Simulation summary

At the vdW-DF3-opt2 level, hexagonal copper(I) iodide (space group P6₃/mmc, no. 194) shows a crystal density of 5.57 g cm⁻³ and an energy relative to competing phases of 43 meV atom⁻¹. Experiment gives CuI (marshite, zincblende, F-43m) a density of 5.69 g/cm³.
At the DFT (r2SCAN) level, hexagonal intermetallic Pd₂GaSn (space group P6₃/mmc, no. 194) shows a crystal density of 9.67 g cm⁻³, an energy relative to competing phases of 51 meV atom⁻¹, a crystal binding energy relative to isolated atoms of 4.10 eV atom⁻¹ and a DOS at the Fermi level of 0.29 per eV per atom.
According to PET-MAD-S 1.6 (machine-learned potential), cubic intermetallic NbTiMo₂ (space group Fm-3m, no. 225) (remark: without LO-TO splitting) has an ω_max(Γ) of 247 cm^-1.
According to DFT (r2SCAN), tetragonal intermetallic LiEu₂Cd (space group I4/mmm, no. 139) has a crystal density of 5.74 g cm⁻³, an energy relative to competing phases of 17 meV atom⁻¹, a crystal binding energy relative to isolated atoms of 1.93 eV atom⁻¹ and a DOS at the Fermi level of 0.93 per eV per atom.
According to DFT-PBEsol, orthorhombic B₃NP₂ (space group Imm2, no. 44) has a crystal density of 3.153 g cm⁻³, a mean nearest-neighbor separation of 1.715 Å, an a-axis lattice constant of 2.992 Å, a unit cell dimension b of 9.012 Å, a lattice constant c of 4.235 Å and a first-shell ⟨d⟩ at the B site of 1.753 Å.
According to hybrid DFT (HSE06), Cs2GeCl6 (space group Fm-3m) has a theoretical band gap E_g of 3.6 eV.
According to DFT (r2SCAN), Fe2TiS4 (space group I-42m) has a crystal density of 2.95 g cm⁻³, an energy relative to competing phases of 116 meV atom⁻¹ and a crystal binding energy relative to isolated atoms of 4.53 eV atom⁻¹.
According to r2SCAN+rVV10, triclinic potassium zirconium tin telluride K₂ZrSnTe₅ (space group P-1, no. 2) has an atomic volume of 35 Å3/atom.
According to rev-vdW-DF2, monoclinic manganese(II) chloride (space group C2/m, no. 12) (-3% biaxial strain in the (001) plane) has a total magnetic moment per atom of 0.0 μB per atom.
At the r2SCAN with independent particles and HSE06's gap level, alpha-barium pentafluoroaluminate (gap: HSE06, wavelength: 589, thickness: 500) shows an independent-particle electronic dielectric constant of 2.17.
At the r2SCAN+rVV10, for the best-conducting or the mean polarisation level, trigonal potassium iridium carbide K₂IrC₂ (space group P-3m1, no. 164) shows a photon energy at which the interband ε_2 reaches 1 for the best-conducting or the mean polarization of 2.43 eV.
According to PET-OMAD-S (machine-learned potential), NaCl-type potassium iodide has an atomic volume of 43 Å3/atom. In experiments on it, the volume is 44.09 Å³/atom (diffraction).